Computed values

crystal, symmetry, system, method, remark, result, experimental value
UNb3O10, Fddd, -, r2SCAN+U, -, hole eff. mass (a direction) 36 m_0, -
Fm-3m HfB12(100) on I41/a AgTcO4(001), -, -, r2SCAN+rVV10, this method failed a lab check: work of separation, work of separation per unit area 2.59 J/m², -
hexagonal LiCu2Sn, "P63/mmc, hexagonal", -, DFT (r2SCAN), -, C11 134 GPa; C12 48.4 GPa; C13 42.6 GPa; C33 268 GPa; C44 43.9 GPa, -
CaY2Pd4Ga2, C2/m, -, DFT (r2SCAN), -, imaginary dielectric function ε2 (interband only) at 0.5 eV 90; imaginary dielectric function ε2 (interband only) at 0.75 eV 58; imaginary dielectric function ε2 (interband only) at 1 eV 38; imaginary dielectric function ε2 (interband only) at 1.25 eV 26; imaginary dielectric function ε2 (interband only) at 1.5 eV 15; imaginary dielectric function ε2 (interband only) at 2 eV 9.5, -
hexagonal SrPt4Ga6, "P-6m2, hexagonal", -, DFT (r2SCAN), -, ρλ along the worst axis 21.2 ×10⁻¹⁶ Ω m², -
tetragonal La2Rh4SbAs3, "P-4m2, tetragonal", -, DFT (r2SCAN), -, lanthanum 5d density of states at the Fermi energy per eV per lanthanum atom 0.56; lanthanum 4f density of states at the Fermi energy per eV per lanthanum atom 0.11; rhodium 4d density of states at the Fermi energy per eV per rhodium atom 0.56; antimony 5s density of states at the Fermi energy per eV per antimony atom 0.050; antimony 5p density of states at the Fermi energy per eV per antimony atom 0.25; arsenic 4s density of states at the Fermi energy per eV per arsenic atom 0.039, -
Y5ScRh3Pd3, Imm2, -, DFT (r2SCAN), -, electronic DOS in a window of about ±0.4 eV centered on the Fermi energy 0.518 states/eV per atom, -
orthorhombic Rb3IO5, "Cmcm, orthorhombic", -, DFT (r2SCAN), -, E_above_hull 0.0 meV per atom; E_coh per atom 3.20 eV per atom; mass density 4.40 g/cc; energy of formation including the spin-orbit interaction -1.228 eV per atom, -
monoclinic NiRhZn4, "C2/m, monoclinic", -, DFT (r2SCAN), -, number of electrons in occupied 3d states per Ni atom 9.1; Ni 3d-band center vs. EF (occupied states) -1.61 eV; number of electrons in occupied 4d states per Rh atom 8.9; Rh 4d-band center vs. EF (occupied states) -2.41 eV; number of electrons in occupied 3d states per Zn atom 10; Zn 3d-band center vs. EF (occupied states) -7.61 eV, -
triclinic C4H20N18O2, "P-1, triclinic", -, r2SCAN+rVV10, -, zz component of the O electric-field-gradient tensor in its principal axis system -12.3 ×10²¹ V/m²; quadrupole asymmetry parameter for oxygen 0.88; size of the O NMR quadrupolar coupling CQ 7.59 MHz; highest ν_NQR(O) 2.05 MHz, -
tetragonal ZnMnGa4Se8, "P-4, tetragonal", 600 K, r2SCAN+rVV10, -, κL along a in a single 100 nm grain 1.9 W/(m K); intragrain lattice thermal conductivity along b for a grain size of 100 nm 1.9 W/(m K); phonon thermal conductivity in the c direction inside one 100 nm grain 2.4 W/(m K), -
monoclinic Tl3Sr2NpSe6, "C2/m, monoclinic", -, hybrid DFT (HSE06), -, calculated minimum direct band gap 0.90 eV, -
monoclinic Sc2OSe2, "C2/m, monoclinic", -, DFT (r2SCAN), -, C11 123 GPa; C12 38.9 GPa; C13 33.3 GPa; C22 185 GPa; C23 37.3 GPa; C33 100 GPa, -
triclinic C3S8, "P-1, triclinic", at 1.5 GPa, rVV10, -, average volume per atom 19.0 Å³/atom, C3S8 (P-1) at ambient pressure: volume 20.98 Å³/atom (diffraction)
orthorhombic GdScO3, -, [001] axis strained uniaxially by -3%, HISS, -, lowest zone-center optical phonon frequency (negative if imaginary) 89.25 cm-1, -
monoclinic Tl2HfBr4Cl2, "C2/m, monoclinic", -, r2SCAN+rVV10 shifted to the HSE06 gap, -, static refractive index n(0) 2.08; optical permittivity ε_opt 4.34; refractive index at 589 nm 2.16; long-wavelength birefringence 0.039; birefringence value (Δn) at λ = 589 nm 0.046; Abbe number 21, -
RbF, P63/mmc, -, DFT (r2SCAN), -, r2SCAN electronic dielectric constant 2.04, RbF (Fm-3m): electronic permittivity 1.93 (square of refractive index)
monoclinic RbBaScSi3O9, "P21/c, monoclinic", "Tm_Sc, growth conditions giving the lowest defect formation energy", r2SCAN with HSE06 band edges, -, "defect formation energy ΔHD,q (q = 0, EF = EV) -0.06 eV", -
tetragonal Sr2ZrAu3Sb4, "P-4m2, tetragonal", lattice fixed to that of Sr2ZrPd3Sb4, DFT (LDA), -, electronic DOS in a window of about ±0.2 eV centered on the Fermi energy 0.466 states/eV per atom, -
rhombohedral SrRhZn2, "R-3m, rhombohedral", -, DFT (r2SCAN), -, reflectance at a wavelength of 450 nm 55 %; reflectance at a wavelength of 550 nm 61 %; reflectance at a wavelength of 633 nm 60 %; reflectance at a wavelength of 650 nm 60 %, -
monoclinic La2Ti4O11, "C2/c, monoclinic", -, hybrid DFT (HSE06), -, optical permittivity ε_opt 4.49; refractive index n 2.12; Δn 0.106; optical reflectivity at photon energies below Eg 0.129; optical polarizability 27.6 Å³ per formula unit, -
PdCu6Ge, P-6m2, -, DFT (PBEsol), -, electronic DOS in a window of about ±0.2 eV centered on the Fermi energy 0.294 states/eV per atom, -
orthorhombic Y4Rh3Si, "Pmm2, orthorhombic", -, DFT (r2SCAN), -, number of electrons in occupied 4d states per Y atom 1.9; Y 4d-band center vs. EF (occupied states) -2.07 eV; number of electrons in occupied 4d states per Rh atom 8.5; Rh 4d-band center vs. EF (occupied states) -2.30 eV; number of electrons in occupied 3p states per Si atom 3.0; Si 3p-band center vs. EF (occupied states) -2.51 eV, -
rhombohedral Nb2Cr3Si, "R-3m, rhombohedral", -, DFT (r2SCAN), -, number of electrons in occupied 4d states per Nb atom 4.2; Nb 4d-band center vs. EF (occupied states) -2.28 eV; number of electrons in occupied 3d states per Cr atom 5.2; Cr 3d-band center vs. EF (occupied states) -2.08 eV; number of electrons in occupied 3p states per Si atom 2.9; Si 3p-band center vs. EF (occupied states) -4.10 eV, -